{"compound": "ZnAgYCa", "space_group": "P4mm", "method": "r²SCAN", "electrons per atom (filled shells, Y 4d)": 2.5, "band centre from the Fermi level (filled shells, Y 4d) [eV]": -1.75, "electrons per atom (filled shells, Ag 4d)": 9.8, "band centre from the Fermi level (filled shells, Ag 4d) [eV]": -5.09, "electrons per atom (filled shells, Zn 3d)": 10, "band centre from the Fermi level (filled shells, Zn 3d) [eV]": -7.23}
{"compound": "Sn2Pd2La", "space_group": "I4/mmm", "method": "r²SCAN", "quadrupole coupling size (Pd) [MHz]": 15.2, "highest NQR line (Pd) [MHz]": 4.56, "field gradient Vzz (Sn) [×10²¹ V/m²]": 10.4, "field gradient's asymmetry (Sn)": 0.00}
{"compound": "Ca2Rh5ZnP2", "space_group": "P4/mbm", "method": "r²SCAN", "unscreened plasma energy of free electrons [eV]": 2.97, "least unscreened plasma energy over polarisations [eV]": 1.84, "lowest plasmon [eV]": 18.04, "sunlight absorbed by an opaque piece [%]": 45, "daylight through a 10 nm film [%]": 27, "width of hyperbolic range [eV]": 0.00}
{"compound": "AlGa4Co", "space_group": "I4/mcm", "method": "r²SCAN", "resistivity times mean free path along worst axis [×10⁻¹⁶ Ω m²]": 25.2}
{"compound": "Mo5SnO8", "space_group": "P2_1/c", "method": "r²SCAN", "net moment [μB/atom]": 0.00}
{"compound": "VCuSn4", "space_group": "P4/mcc", "method": "r²SCAN", "states at Fermi level with spin-orbit coupling [per eV per atom]": 0.52}
{"compound": "Zn2CoMn", "space_group": "I4/mmm", "method": "PET-OMat-S (machine-learned potential)", "energy of formation [eV/atom]": -0.06}
{"compound": "TiCr5Ga2", "space_group": "P-4m2", "method": "MS-PBEl", "remark": "doubtful: it includes the strain energy of another functional's geometry", "energy of formation [eV/atom]": 0.03}
{"compound": "tetragonal CuInS2(101)/cubic Si(111), fit 3", "method": "r2SCAN+rVV10", "shortest distance across [Å]": 2.19}
{"compound": "Pd2AuIn", "space_group": "Fm-3m", "method": "r²SCAN", "energy of formation [eV/atom]": -0.44}
{"compound": "LaAlTaNbO8", "space_group": "P2", "method": "HSE", "remark": "doubtful: the cell and its end members may not have kept one structure", "energy of mixing from LaAlTa2O8 and LaAlNb2O8 in the P2 structure [meV/atom]": -2.389}
{"compound": "Co2Na2TeO6", "space_group": "C2/m", "observed": "ordered moment 1.83 μB (for Co, 1.6 K, neutron powder diffraction)", "method": "HSE", "sizes of the largest moments within atomic spheres (Co) [μB]": 2.62}
{"compound": "MgInGaO4", "space_group": "R3m", "method": "r2SCANh", "calculated least direct gap [eV]": 3.80, "calculated band gap with spin-orbit coupling [eV]": 3.65, "density [g/cm³]": 5.63, "energy above competing phases [meV/atom]": 32}
{"compound": "Ag3F4", "space_group": "I4/mmm", "method": "r²SCAN", "energy of formation [eV/atom]": -1.18}
{"compound": "In8Au3Sr3", "space_group": "C2/m", "method": "r²SCAN", "bulk modulus [GPa]": 54}
{"compound": "Y2Si4CN6", "space_group": "P21/c", "method": "r²SCAN", "energy of formation [eV/atom]": -1.41}